Computed values

crystal	symmetry	system	experimental value	theory	result
YFeGa3	Pm-3m	-	-	r2SCAN meta-GGA	magnetic moment per atom 0.00 μB/atom
Zn3Al13	Amm2	-	-	r2SCAN meta-GGA	reflectivity at 450 nm 89 %; reflectivity at 550 nm 87 %; reflectivity at 633 nm 85 %; reflectivity at 650 nm 84 %
Al$_{2}$HfTa	Cmmm, No. 65	fixed TiTaAl$_{2}$ cell	-	r2SCAN meta-GGA	wavenumber of the lowest-lying optical phonon at the Brillouin zone centre (negative if imaginary) 85.12 1/cm; total EPC strength λ 0.514; electron mean free path at 300 K 8.429 nm
MnSn$_{4}$Te$_{5}$	I4, No. 79	(1 1 0) face, Sn-terminated, with Te beneath, from the bulk band edges	-	r2SCAN+rVV10	surface ionization energy 4.22 eV
BaMnSe2	P21/c	-	-	r2SCAN+rVV10 shifted to the HSE06 gap	long-wavelength limit of the optical refractive index n$_{∞}$ 2.32; clamped-ion dielectric permittivity ε(∞) 5.40; n at 589 nm 2.46; Δn(λ → ∞) 0.075; birefringence at 589 nm 0.088; constringence 12
AlMnY	Imma, No. 74	-	-	r2SCAN meta-GGA	magnetic moment per atom 0.00 μB/atom
Ga$_{4}$MgMnSe$_{8}$	P-4, No. 81	at a temperature of 600 K	-	r2SCAN+rVV10	heat-carrier mean free path (median) 43 nm; v$_{median}$ of heat-carrying phonons 2.1 km/s; median lifetime of the phonons responsible for heat conduction 18 ps
calcium ferrite-type MgAl2O4	Pnma	-	-	r2SCAN meta-GGA	principal EFG component V$_{zz}$ at the Mg site 0.64 ×10²¹ V/m²; magnesium electric field gradient (EFG) asymmetry parameter 0.18; absolute value of the nuclear quadrupole coupling constant of magnesium 3.08 MHz; highest zero-field quadrupole resonance frequency of the Mg nuclei 0.919 MHz
AlAuS$_{2}$	R-3m, No. 166	-	-	HSE06 hybrid DFT	computed smallest direct band-gap energy E$_{g}$,dir 3.01 eV
AgTe$_{2}$Tl	I-4m2, No. 119	-	formation enthalpy -71.51 kJ/mol (298 K, EMF)	r2SCAN meta-GGA	ΔH$_{f}$ -0.05 eV per atom
AlCuY	P-62m, No. 189	-	-	r2SCAN meta-GGA	average phonon frequency of the Y atoms 135 1/cm; average phonon frequency of the Cu atoms 138 1/cm; average phonon frequency of the Al atoms 238 1/cm
Br$_{4}$CoCsLi	P2$_{1}$/m, No. 11	-	-	r2SCAN+U+rVV10	magnetic moment per atom 0.00 μB/atom